At the HSE06@PBE level, antifluorite Na2Te shows a calculated energy gap of 2.8 eV.
According to r²SCAN, tetragonal KCu4Se3 (P4/mmm) has a phonon-limited electrical resistivity at 300 K in the lowest-resistivity direction of 62.49 micro-ohm cm.
According to r2SCAN+U, monoclinic FeNbCl6 (C2) has a calculated density of 2.83 g/cm3 and a ΔE vs. competing phases of 30 meV atom⁻¹.
At the r²SCAN level, monoclinic Cs3AgPt2Te4 (C2/m) shows a magnetic moment of 0.0 μB/atom.
According to SevenNet-0 (machine-learned potential), cubic LaB6 (Pm-3m) has a volume per atom of 10 Å3/atom. When it is measured, the volume is 10.26 Å³/atom (diffraction).
According to r²SCAN, EuH2 (Pnma) has an enthalpy of formation of -0.7 eV per atom.
According to GGA-PBE, a (001) slab of tetragonal BaIr2Ga2 (I4/mmm) (another cut) has a surface energy σ of 0.9 J/m².
At the r²SCAN level, orthorhombic Gd3Co7Ni2B6 (Cmmm) shows a calculated density of 9.01 g/cm3, a ΔE vs. competing phases of 34 meV atom⁻¹, an E_coh of 5.48 eV per atom and a density of states at the Fermi level of 0.20 per eV per atom.
According to r²SCAN, CaLaRh2Ge2 (P4/nmm) has an enthalpy of formation of -0.9 eV per atom.
According to r2SCAN+U, Sr4MnO5 (P-1) has a calculated energy gap of 3.0 eV.
According to r2SCAN+rVV10, orthorhombic K5BP2Cl2 (Cmmm) has a calculated density of 1.85 g/cm3, a ΔE vs. competing phases of 55 meV atom⁻¹ and an E_coh of 3.25 eV per atom.
At the HSE level, orthorhombic Rb2PbF6 (Cmcm) shows a calculated lowest direct bandgap of 4.49 eV.
According to DD-RSH-CAM with spin-orbit coupling, double perovskite Cs2NaLuBr6 has a calculated E_g^dir − E_g (DD-RSH-CAM) of 0.00 eV.
According to r2SCAN+rVV10, trigonal InSb2Se3 (P-3m1) has a magnetic moment of 0.0 μB/atom.
At the the RPA on formation and cohesion (on PBEsol's orbitals) level, orthorhombic NaAlO2 (Pna21) shows an energy of formation from the elements within the RPA of -2.84 eV per atom and a RPA cohesive energy of 5.10 eV per atom. When it is measured, the formation enthalpy is -1133.1 kJ/mol (298 K).
At the optB86b-vdW level, Ga2SnBr8 (C2/m) shows a calculated energy gap of 2.4 eV.
According to PET-OMat-S (machine-learned potential), Ti2CS (P63/mmc) (-1% biaxial strain in the (0001) plane) has an elastic strain energy of 2.769 meV atom⁻¹ and an average in-plane stress (tensile positive) of -3.550 GPa.
At the DD-r2SCANH with spin-orbit coupling level, cotunnite-type ZrO2 shows a DD-r2SCANH minimum direct gap minus fundamental gap of 0.00 eV.
At the r²SCAN level, hexagonal CaNi2Pt3 (P6/mmm) shows an enthalpy of formation of -0.5 eV per atom.
According to linear response in r2SCAN, rhombohedral CaSiH (R-3m) has an electron-phonon interaction constant λ of 0.32.
According to r²SCAN, K5Na2Se (P-3m1) has a magnetic moment of 0.0 μB/atom.
At the GGA-PBEsol level, tetragonal Na2PtH4 (I4/mmm) (+1% biaxial strain in the (001) plane) shows a bulk modulus of 24 GPa.
According to r2SCAN+U, delta-Mn2GeO4 has a calculated energy gap of 1.5 eV.
At the r2SCAN+rVV10 level, olivine-type Li2ZnI4 shows a pressure derivative of the average refractive index (dn/dP) of 43.13 10⁻³ per GPa, a highest photoelastic stress coefficient of 5.8 per TPa, a maximum acousto-optic figure of merit M_2 for longitudinal waves of 39.49 10⁻¹⁵ s³/kg and a max. Brillouin FOM (n⁷p²/ρv) of 484.2 10⁻⁹ m² s/kg.